DFT results

| Compound | Symmetry | System | Functional | Result | lab value |
|---|---|---|---|---|---|
| KIO2F2 (potassium difluoroiodate) | P21, No. 4 | - | r2SCAN+rVV10 | minimum optical phonon frequency at q = 0 25 cm-1; ω_max(Γ) with LO–TO splitting 848 cm-1; mean infrared-active phonon frequency 43 cm-1 | - |
| BaAu2 intermetallic | P6/mmm, No. 191 | +1% biaxial strain in the (10-10) plane | PBEsol | electronic density of states near the Fermi level (within about 0.2 eV) 0.341 states/eV per atom; ⟨v_F⟩ 6.074 10⁵ m/s; free-carrier plasma energy averaged over all directions 4.233 eV; orientation-averaged ρλ product 22.40 10⁻¹⁶ Ω m²; ΔE vs. the undeformed cell 0.787 meV atom⁻¹; avg. in-plane stress (+ = tension) 0.513 GPa | - |
| LaNi5H6 | P3m1 | - | r²SCAN | ΔE_f -0.2 eV/atom | - |
| BiSbTe3 | R3m, No. 160 | - | r2SCAN+rVV10 | atomic volume 34 Å3/atom | - |
| strontium beryllium gallium silicide Sr2BeGa2Si | P-6m2, No. 187 | - | r²SCAN | intrinsic resistivity at 300 K 37 uOhm cm | - |
| potassium scandium indium selenide K2ScInSe4 | P2/m, No. 10 | - | HSE06 | calculated lowest direct bandgap 1.93 eV | - |
| alpha-Ti | P63/mmc | - | PBEsol | electronic density of states near the Fermi level (within about 0.2 eV) 1.065 states/eV per atom; ⟨v_F⟩ 2.757 10⁵ m/s; shear modulus (VRH average) 44.88 GPa; VRH Young's modulus 119.6 GPa; single-crystal elastic constant C11 178.4 GPa; single-crystal elastic constant C12 92.98 GPa | shear modulus = 43.4 GPa (single crystal, Hill average of measured single-crystal constants), Young's modulus = 117 GPa (hcp), C11 = 162.4 GPa (hcp, single crystal, 298 K), C12 = 92 GPa (hcp, single crystal, 298 K) |
| alpha-PbO2-type titanium dioxide | - | - | r²SCAN | D_calc 4.33 g/cc; energy relative to competing phases 8 meV atom⁻¹; cohesive energy of the solid 6.77 eV/atom | density = 4.33 g/cm³ (columbite TiO2-II); TiO2 (phase not stated): cohesive energy = 6.47 eV per atom |